{"formula": "Li2ThCl8", "sg": "C2/m, #12", "xc": "r2SCAN+rVV10 shifted to the HSE06 gap", "index of refraction along b at a wavelength of 589 nm": 1.63, "refractive index at 589 nm for light polarized at 9° to a": 1.66, "refractive index (589 nm, nearly ⊥ ab plane)": 1.85}
{"formula": "La2Zn2O5", "sg": "Pnma, #62", "xc": "HSE", "calculated band gap [eV]": 3.4}
{"formula": "SnSi6C", "sg": "Pm, #6", "xc": "SOGGA", "remark": "doubtful", "lowest optical-branch frequency at the BZ center (negative for an imaginary mode) [1/cm]": 41.01}
{"formula": "SrZn3In", "sg": "I4mm, #107", "xc": "PBEsol+SOC", "mean density of states in a window of roughly ±0.2 eV centred on E_F [states/eV per atom]": 0.449}
{"formula": "Mg4PdAu5", "sg": "P4/mmm, #123", "xc": "r²SCAN", "bare conduction-electron plasma energy E_p [eV]": 7.26, "−ε_1/ε_2 at 633 nm": 1.6, "solar absorptivity of the opaque material [%]": 19, "visible light transmittance of a 10 nm film [%]": 28, "width of the hyperbolic frequency range [eV]": 0.00, "average interband dielectric loss factor ε″ over the 800–2500 nm band": 36}
{"formula": "Sc3AlO6", "sg": "R-3, #148", "xc": "r²SCAN", "m_e* (DOS) [m_0]": 3.4, "conduction band effective density of states N_c at 300 K [per cm³]": 1.6e+20, "E_CB2 − E_CB1 [eV]": 0.09, "hole effective mass [m_0]": 2.8, "DOS effective mass m*_DOS (holes) [m_0]": 7.3, "VB effective density of states at 300 K [per cm³]": 4.9e+20}
{"formula": "CsLaTi2O6", "sg": "P4/mmm", "xc": "r²SCAN", "bulk modulus B [GPa]": 78}
{"formula": "Sc3Ga4", "sg": "I4/mmm, #139", "xc": "r²SCAN", "unscreened plasma frequency [eV]": 4.25, "rms Fermi velocity ⟨v_F²⟩^(1/2) [×10⁵ m/s]": 4.67, "resistivity–mean free path product (ρλ) [×10⁻¹⁶ Ω m²]": 13.7, "plasma frequency along the direction where it is lowest [eV]": 4.11, "highest plasma frequency ω_p in any direction [eV]": 4.53, "resistivity × MFP along the best axis [×10⁻¹⁶ Ω m²]": 13.5}
{"formula": "Hf2GaC", "sg": "P6_3/mmc, #194", "xc": "r²SCAN", "elastic modulus c11 [GPa]": 315, "elastic modulus c12 [GPa]": 74.3, "elastic modulus c13 [GPa]": 76.8, "elastic modulus c33 [GPa]": 269, "elastic modulus c44 [GPa]": 104}
{"formula": "Nb2Ir3", "sg": "Immm", "xc": "GGA-PBEsol", "remark": "without LO-TO splitting", "highest phonon wavenumber at q = 0 (without LO–TO splitting) [1/cm]": 238}
{"formula": "Sc5Ni4Pt", "sg": "P4/mmm", "xc": "r²SCAN", "number of electrons in occupied 3d states per Sc atom": 1.9, "occupied Sc 3d band center relative to the Fermi level [eV]": -2.33, "number of electrons in occupied 3d states per Ni atom": 8.9, "occupied Ni 3d band center relative to the Fermi level [eV]": -2.10, "number of electrons in occupied 5d states per Pt atom": 9.0, "occupied Pt 5d band center relative to the Fermi level [eV]": -3.91}
{"formula": "MgTl2Cl4", "sg": "C2/m, #12", "xc": "SCAN", "effective mass of electrons [m_0]": 0.98}
{"formula": "SrPdZn", "sg": "P-6m2", "xc": "vdW-DF", "lowest optical-branch frequency at the BZ center (negative for an imaginary mode) [1/cm]": 83.34}
{"formula": "Bi2MoSbO8", "sg": "Cmmm, #65", "xc": "r2SCAN+U", "valence-band separation E_v1 − E_v2 within the VBM spin channel [eV]": 0.02}
{"formula": "tellurium tetrafluoride", "sg": "P2_12_12_1, #19", "observed": "formation enthalpy -1032.2 kJ/mol (298 K)", "xc": "r2SCAN+rVV10", "E_form [eV atom⁻¹]": -2.3}
{"formula": "Y3MgAgAu2In2", "sg": "Amm2, #38", "xc": "r²SCAN", "σ_abs/V for a small spherical nanoparticle in water at λ = 400–700 nm [μm²/μm³]": 18, "σ_abs/V for a small spherical nanoparticle in water at λ = 700–1350 nm [μm²/μm³]": 4.6}
{"formula": "BaRh2B2N", "sg": "I4/mmm, #139", "xc": "r²SCAN", "CIE L*": 72, "CIE a*": -2, "yellowness (b*)": -5, "C*": 6}
{"formula": "CaGa2Te4", "sg": "Cccm, #66", "xc": "r2SCAN + SOC", "E_g (r2SCAN+SOC) [eV]": 0.44}
{"formula": "neodymium oxytungstate", "sg": "C2/c, #15", "observed": "formation enthalpy -2831 kJ/mol", "xc": "r2SCAN+U", "E_form [eV atom⁻¹]": -3.2}
{"formula": "LaDy3S6", "sg": "P2_1/m, #11", "xc": "r2SCAN shifted to the HSE06 gap", "remark": "4f levels left out", "calculated optical absorption onset relative to E_g [eV]": 0.74, "direct absorption onset at α = 10 μm⁻¹ [eV]": 3.69, "α_direct at λ = 589 nm [per μm]": 0.024, "maximum theoretical PV efficiency for a 0.5-micrometer-thick absorber (direct absorption only) [%]": 8.4}
{"formula": "Gd2NpN4", "sg": "Pbam, #55", "xc": "r²SCAN", "maximum sphere-projected spin moment [μB]": 6.88, "stabilization energy of the best altermagnetic state over the best competing magnetic state [meV per magnetic atom]": -2.7}
{"formula": "LiYCl4", "sg": "C2/m, #12", "case": "-1% [010] uniaxial strain", "xc": "r2SCAN+D3(BJ)", "lowest optical-branch frequency at the BZ center (negative for an imaginary mode) [1/cm]": 71.35}
{"formula": "C6H7ClN2O3", "sg": "P2_1/c, #14", "xc": "r2SCAN+rVV10", "number of electrons in occupied 2p states per C atom": 2.6, "centre of gravity of the occupied C 2p states with respect to the top of the valence band [eV]": -5.53, "number of electrons in occupied 1s states per H atom": 0.6, "centre of gravity of the occupied H 1s states with respect to the top of the valence band [eV]": -5.90, "number of electrons in occupied 2p states per O atom": 4.2, "centre of gravity of the occupied O 2p states with respect to the top of the valence band [eV]": -4.07}
{"formula": "Sc3CoPt2", "sg": "Cmmm", "xc": "r²SCAN", "remark": "metallic, and in good metals electrons carry most of the heat", "bulk-to-shear modulus ratio": 2.35, "v_l [km/s]": 4.72, "transverse acoustic velocity [km/s]": 2.46, "mean acoustic wave velocity [km/s]": 2.75, "θ_D [K]": 318, "κ_ph,min [W/(m K)]": 0.81}
{"formula": "KV2IO8", "sg": "C2/m", "xc": "r²SCAN", "energy separation ΔE to the next valence band [eV]": 1.18}
{"formula": "FeTi2(PO4)3", "sg": "R-3c, #167", "xc": "r2SCAN+U", "main component V_zz of the EFG tensor at Fe [×10²¹ V/m²]": -25.0, "η of the EFG at Fe": 0.00, "main component V_zz of the EFG tensor at Ti [×10²¹ V/m²]": -4.39, "η of the EFG at Ti": 0.00, "Ti NQCC (absolute value) [MHz]": 26.2, "highest Ti NQR frequency [MHz]": 5.62}
{"formula": "LaNi4B", "sg": "P6/mmm", "case": "(0001) surface, ending in LaNi2 over 3 Ni and, on the other side, ending in 3 Ni over LaB2", "xc": "r²SCAN", "avg. surface energy γ_s [J/m2]": 1.67, "half the trace of the mean surface stress tensor (tensile positive) [N/m]": 1.2}
{"formula": "Pb3Sn2Se2Te3", "sg": "R3m, #160", "xc": "r²SCAN", "calculated E_g^dir [eV]": 0.507}
{"formula": "Nb4Al", "sg": "Fmmm, #69", "xc": "optB88-vdW", "remark": "doubtful: it includes the strain energy of another functional's geometry", "E_form [eV atom⁻¹]": -0.1}
{"formula": "Y3Co4Si4", "sg": "Immm, #71", "xc": "r2SCAN + SOC", "μ₀M_spin [T]": 0.09}
{"formula": "Sr2Pt3InGe4", "sg": "P-4m2", "xc": "r²SCAN", "calculated band gap [eV]": 0.0}
{"formula": "scandium vanadate", "sg": "Cmcm, #63", "observed": "ScVO4 (I41/a): highest zone-centre phonon 826.1 cm⁻¹ (powder, Raman)", "xc": "r²SCAN", "remark": "without LO-TO splitting", "highest phonon wavenumber at q = 0 (without LO–TO splitting) [1/cm]": 939}